Computed values

Formula; Space group; Case; Functional; Remark; Result; experiment
GaAg₂YS₄; P1; -; r²SCAN shifted to the HSE06 gap; -; "computed blueshift of the absorption onset from the bandgap 0.57 eV; lowest photon energy with direct absorption coefficient α_dir ≥ 10 μm⁻¹ 3.31 eV; absorption coefficient at 589 nm from direct transitions 0.50 per μm; ideal PCE at 0.5 μm absorber thickness (direct transitions only) 16.0 %"; -
Mn₂Ge; I4/mmm; -; v2-sregTM; -; "electronic DOS in a window of about ±0.2 eV centered on the Fermi energy 0.945 states/eV per atom; spin polarization ratio near the Fermi energy 36.70 %; highest spin magnetic moment among all atomic sites 2.607 μ_B"; -
Be₂Ac₂SiO₇; P4̄2₁m; -; r²SCAN shifted to the HSE06 gap; -; "index of refraction at 589 nm for light polarized perpendicular to the c-axis 1.84; refractive index along the c axis at 589 nm 1.82"; -
Mn₃WB₄; Pm; -; r2SCAN meta-GGA; -; "principal component of the electric field gradient at the tungsten site -8.33 ×10²¹ V/m²; W-site field-gradient asymmetry parameter 0.58"; -
NiHf₂; I4/mcm; -; r2SCAN meta-GGA; -; bulk modulus B 139 GPa; -
Ga₃ZrSc; Cmcm; -; r2SCAN meta-GGA; -; "Re ε_r at 633 nm wavelength 6.4; imaginary part of the dielectric function at 633 nm 17"; -
VAlY₃S₇; P6₃; -; r²SCAN+SOC; -; "vanadium orbital moment m_orb for S ∥ c -0.020 μ_B; orbital moment of V for a-axis magnetisation -0.020 μ_B"; -
SnPb₃Te₄; C2/m; (001) in-plane biaxial strain of +1%, no out-of-plane cell relaxation; r2SCAN meta-GGA; doubtful; m_e* 0.15 m_0; -
ScZnKF₆; Imma; -; r2SCAN meta-GGA; -; "ΔE_hull 59 meV/atom; cohesive energy (E_coh) 4.71 eV atom⁻¹; ρ_calc 2.93 g/cm³"; -
Ag₂NaRbSe₂Te₄; C2; -; vdW-DF3-opt2; doubtful: it includes the strain energy of another functional's geometry; E_form -0.3 eV atom⁻¹; -
chalcopyrite zinc silicon arsenide; I4̄2d; Co_Zn, substitution level 1/8; HSE06 hybrid DFT; doubtful: it includes the strain energy of another functional's geometry; ΔE_sub 0.2 eV; -
Pd₄Pt₄Fe; I4/mmm; (110) facet, film thickness 11.6 Å; DFT-LDA; -; "electronic DOS in a window of about ±0.2 eV centered on the Fermi energy 1.197 states/eV per atom; spin polarization ratio near the Fermi energy -5.00 %; highest spin magnetic moment among all atomic sites 3.158 μ_B"; -
PbRuLaSi; P2₁/m; -; HSE06 hybrid DFT; -; elastic-constant Debye temperature T_D 292.9 K; -
GaBaH₄I; C2/m; -; r2SCAN meta-GGA; -; "Ba 5p electron count per atom (filled states) 6.0; band center ε_5p − E_VBM of occupied Ba states -12.10 eV; Ga 4s electron count per atom (filled states) 0.9; band center ε_4s − E_VBM of occupied Ga states -6.29 eV; Ga 4p electron count per atom (filled states) 2.0; band center ε_4p − E_VBM of occupied Ga states -2.05 eV"; -
lanthanum gallate; Imma; -; r2SCAN meta-GGA; -; V/N 12 Å3/atom; LaGaO3 (Pnma): volume = 11.74 Å³/atom (diffraction)
LiGaN₄H₈; P2₁; p-type conduction; r²SCAN+SOC; -; "600 K Seebeck coefficient when doped to 1e+18 carriers per cubic centimeter 715 uV/K; 600 K Seebeck coefficient when doped to 1e+19 carriers per cubic centimeter 517 uV/K; 600 K Seebeck coefficient when doped to 1e+20 carriers per cubic centimeter 320 uV/K; 600 K Seebeck coefficient when doped to 1e+21 carriers per cubic centimeter 136 uV/K"; -
Pt₅Mg₂B; I4mm; -; r2SCAN meta-GGA; -; "average volume of magnesium atoms by Bader partitioning 5.6 Å^3; average volume of platinum atoms by Bader partitioning 21.7 Å^3; average volume of boron atoms by Bader partitioning 6.4 Å^3"; -
Ru₃Sc₃AsP₂; P6̄2m; Mössbauer signal from 99Ru nuclei; r2SCAN meta-GGA; -; "Ru isomer shift relative to Ru metal -0.46 mm/s; nuclear quadrupole coupling constant of ruthenium -0.20 mm/s; principal component of the electric field gradient at the ruthenium site -2.57 ×10²¹ V/m²; Ru-site field-gradient asymmetry parameter 0.11"; -
AlMgYSe₄; Imma; Vac_Al; r²SCAN+rVV10 with HSE06 band edges; further charges may be stable; "unpaired electron count at charge +3 0.00; unpaired electron count at charge +2 1; unpaired electron count at charge +1 0.00; unpaired electron count at charge -3 0.00"; -
Cd₅SSe₃Te; R3m; under uniaxial strain of -1.2% in the [112̄0] direction; DFT (PBEsol); -; lowest ω_opt(Γ) (< 0 if imaginary) 21.19 cm-1; -
Sn₂ZrHf₃C₂; P3m1; -; HSE06 hybrid DFT; -; computed electronic band gap 0.0 eV; -
CuFrCl₆; P1̄; -; HSE06 hybrid DFT; -; computed electronic band gap 1.8 eV; -
Ga₃Ru₄Hf; Pmmm; Mössbauer signal from 99Ru nuclei; r2SCAN meta-GGA; -; mean isomer shift δ with respect to metallic ruthenium -0.49 mm/s; -
CsCl-type ruthenium monosilicide; -; (110) facet; r2SCAN meta-GGA; -; E_vac − E_F 5.0 eV; -